Calculated properties

formula	symmetry	case	method	remark	result	experimental value
GaGeSrZn2	Imm2, orthorhombic	-	r²SCAN	-	4s-projected electron count per Ge site in the occupied bands 1.5; occupied Ge 4s band centre relative to E_F -8.71 eV; 4p-projected electron count per Ge site in the occupied bands 3.7; occupied Ge 4p band centre relative to E_F -2.90 eV	-
CoO4S	Pnma, orthorhombic	600 K	r2SCAN+U	-	κ_L along a 2.0 W/m-K; κ_lat (b axis) 1.6 W/m-K; lattice part of the thermal conductivity along c 1.5 W/m-K	-
MnGa6	P21/m	-	PBEsol+DMFT at 600 K with a fixed double counting, paramagnetic	-	paramagnetic DMFT band gap 0.0 eV; DMFT mass enhancement 2.70; linear specific-heat coefficient γ (DMFT, per f.u.) 38.0 mJ/(mol K²); maximum instantaneous local moment along a single axis (DMFT) 2.54 μB; largest PM-state long-lived site magnetic moment along one axis calculated with DMFT 1.78 μB	-
In4Sb3Se	I-42m, tetragonal	-	PBEsol+SOC	-	temperature coefficient of resistivity at 300 K 0.34 % per K; 77 K resistivity 12 micro-ohm cm; resistivity of a 8 nm nanowire along the most favorable of the three axes at 300 K 84 micro-ohm cm; current-weighted electron mean free path at 300 K 7.4 nm; Drude scattering time τ at 300 K 11 fs; electronic contribution to the thermal conductivity at 300 K (Wiedemann–Franz law) 14 W/m-K	-
Ba3Ir4Sn4	I-43m, cubic	-	r²SCAN	-	Ba 5d partial density of states at the Fermi level per eV per Ba atom 0.51; Ir 5d partial density of states at the Fermi level per eV per Ir atom 0.71; Sn 5s partial density of states at the Fermi level per eV per Sn atom 0.067; Sn 5p partial density of states at the Fermi level per eV per Sn atom 0.45	-
Ba3O9Sc2U	P-3m1, trigonal	-	HSE	-	computed band gap 3.52 eV	-
Na(111)/HfSe2(0001) interface	-	-	r2SCAN+rVV10 with HSE06 band edges	this method failed a lab check: a barrier's change between two metals on one substrate	electron Schottky barrier 0.147 eV; hole Schottky barrier 0.852 eV	-
In2TeS5	P1	-	r2SCAN+rVV10	-	hull distance 114 meV/atom; cohesive energy 3.27 eV/atom; calculated density 3.89 g/cm3; E_form (SOC) -0.364 eV/atom	-
FeLa2NZn	P4/mmm, tetragonal	-	r²SCAN	-	5d-projected electron count per La site in the occupied bands 2.3; occupied La 5d band centre relative to E_F -2.00 eV; 4f-projected electron count per La site in the occupied bands 0.2; occupied La 4f band centre relative to E_F -1.71 eV; 3d-projected electron count per Fe site in the occupied bands 6.5; occupied Fe 3d band centre relative to E_F -2.78 eV	-
GaN	P63/mmc, hexagonal	-	optB88-vdW	-	volume per atom 16.1 Å3/atom	GaN (P63mc): volume = 11.52 Å³/atom (diffraction)
monoclinic MoO2(100)/ZnAl2O4(111) interface	-	-	r2SCAN+rVV10	-	shortest interatomic distance across the interface 1.76 Å	-
BP5Si3	P1, triclinic	-	r2SCAN+rVV10	-	volume per atom 18.9 Å3/atom	-
(0 1 0)-oriented Al2In3PSb4 surface	Cm, monoclinic	6.6 Å thick film	LDA	-	surface IP 4.94 eV	-
GeP4SnZn2	I-4, tetragonal	-	r²SCAN	-	minimum optical phonon frequency ω_min at the Γ point (imaginary modes negative) 93.17 cm-1; mean clamped-ion dielectric constant 10.57; orientationally averaged refractive index in the long-wavelength limit 3.251	-
C4H12I6O4Ta2	P-1, triclinic	-	r2SCAN+D3(BJ)-ATM	-	hole effective mass m_h* harmonically averaged over directions 2.162 mₑ	-
PdSbSc	P63mc, hexagonal	-	r²SCAN	-	volume per atom 20.4 Å3/atom	-